Computed values

- Sr2BN2F (space group Pnma), Be_B: HSE (0/1−) level relative to the valence band maximum 0.95 eV, (0/1−) level's depth below the conduction band minimum 2.79 eV
- Na3Ga3WO6(AsO4)2 (space group P321): HSE calculated band gap Eg 4.73 eV
- AuSeO4 (space group P-1): r2SCAN+rVV10 shifted to the HSE06 gap calculated absorption threshold measured from the band-gap energy 0.04 eV, direct optical absorption onset E_onset at 10 μm⁻¹ 1.12 eV, α at 589 nm (direct transitions only) 2.4 per μm, ideal PCE at 0.5 μm absorber thickness (direct transitions only) 30.6 %
- K2LiPt2O6 (space group C2/m): r²SCAN Li quadrupolar coupling constant CQ (absolute value) 0.064 MHz, highest ν_NQR(Li) 0.036 MHz
- PdGeS (space group Pca2_1), +0.75% isotropic strain within the (010) plane: PET-MAD-S 1.6 (machine-learned potential) total energy per atom referenced to zero strain 1.446 meV per atom, average in-plane stress (tensile positive) 1.732 GPa
- YTa2Ga2 (space group I4/mmm): r²SCAN formation energy from the elements -0.38 eV per atom
- LiBaScF6 (space group P-31c): r²SCAN calculated band gap Eg 7.92 eV
- Rb2Li2SiO4 (space group P-1): r²SCAN net spin moment 0.00 μB per atom
- Y4O(NO3)(OH)9 (space group P2_1): r²SCAN shear modulus G 36.3 GPa, Young modulus 92.9 GPa, ν 0.28, volumetric mass density 3.57 g/cm³, K 69.9 GPa, elastic anisotropy (universal index) 0.06
- wurtzite ZnO (space group P63mc), Cu on Zn's site next to Si on Zn's site: PBE0 E_bind (isolated defects minus complex) for Cu_Zn^{0} + Si_Zn^{2+} ⇌ (Cu_Zn–Si_Zn)^{2+} 0.22 eV
- ScPtZn11 (space group C2/m): r²SCAN calculated band gap Eg 0.00 eV
- MoP2 (space group Cmc2_1), +1% isotropic strain within the (100) plane: PET-MAD-S 1.6 (machine-learned potential) lowest zone-center optical phonon frequency (negative if imaginary) 195.6 cm^-1
- Cr4TiSe8 (space group P-3m1): HSE maximum local spin moment 3.057 μB
- Y2MnCoSi2 (space group P-4m2): r²SCAN electric field gradient Vzz at Co -2.87 ×10²¹ V/m², EFG asymmetry parameter η at the Co site 0.00, Co quadrupolar coupling constant CQ (absolute value) 29.1 MHz, highest ν_NQR(Co) 6.24 MHz, electric field gradient Vzz at Si -1.34 ×10²¹ V/m², EFG asymmetry parameter η at the Si site 0.07
- MgCdS2 (space group P1): r²SCAN average Bader volume of Mg 6.4 Å³, average Bader volume of Cd 19.9 Å³, average Bader volume of S 33.5 Å³
- Ca6Zn5Al (space group Cmmm): r²SCAN density of electronic states at εF 0.60 per eV per atom
- Cu2MgSiTeSe3 (space group Cm), holes: r2SCAN with spin–orbit coupling (remark: The undoped crystal's own electrons and holes change the coefficient by 10 μV/K or more up to 10¹⁸ per cm³ at 900 K, and the second set's often at heavier doping and lower temperature too. Those values hang on the gap, and on giving electrons and holes the same relaxation time. r2SCAN usually makes a gap too narrow. HSE06 gives these bands a gap of 1.70 eV) Seebeck coefficient α for a doping density of 1e+18/cm³ at 600 K 652 μV/K, Seebeck coefficient α for a doping density of 1e+19/cm³ at 600 K 456 μV/K, Seebeck coefficient α for a doping density of 1e+20/cm³ at 600 K 275 μV/K, Seebeck coefficient α for a doping density of 1e+21/cm³ at 600 K 138 μV/K
- CuO (space group P4_2/mmc): BLYP average volume per atom 11.7 Å^3/atom [experiment: CuO (C2/c): volume = 10.13 Å³/atom (diffraction)]
- Co9Si4B2 (space group I-42m): r²SCAN distance between nearest boron atoms 2.08 Å, NN Co–B separation 2.12 Å, NN Co–Si separation 2.22 Å
- K3P6N11 (space group P4_132), Ag_K, Wyckoff position 4a at (0.38, 0.38, 0.38), chemical potentials set by the host's decomposition phases: r2SCAN with HSE06 band edges defect formation energy at mid-gap 2.53 eV
- URhGa5 (space group P4/mmm): r²SCAN calculated band gap Eg 0.00 eV
- Sc6S5 (space group C2/m), (001) surface, ending in 2 S over 3 Sc: r²SCAN vacuum work function 4.98 eV
- Ba3Al2Ge2 (space group Immm): r²SCAN unscreened free-electron (Drude) plasma energy 2.03 eV, smallest principal value of unscreened ħω_p 0.59 eV, lowest plasmon energy 0.63 eV, width of the transparent region above the plasmon frequency 0.00 eV, percentage of solar radiation absorbed by an opaque slab 59 %, visible transmittance T_vis at a film thickness of 10 nm 32 %
- KCuO2(010) (Cmcm) with an AgBr(110) (Fm-3m) overlayer: r2SCAN+rVV10 work of separation 0.199 J m⁻², minimum interfacial distance 3.28 Å, interface dipole (ID) 1.45 eV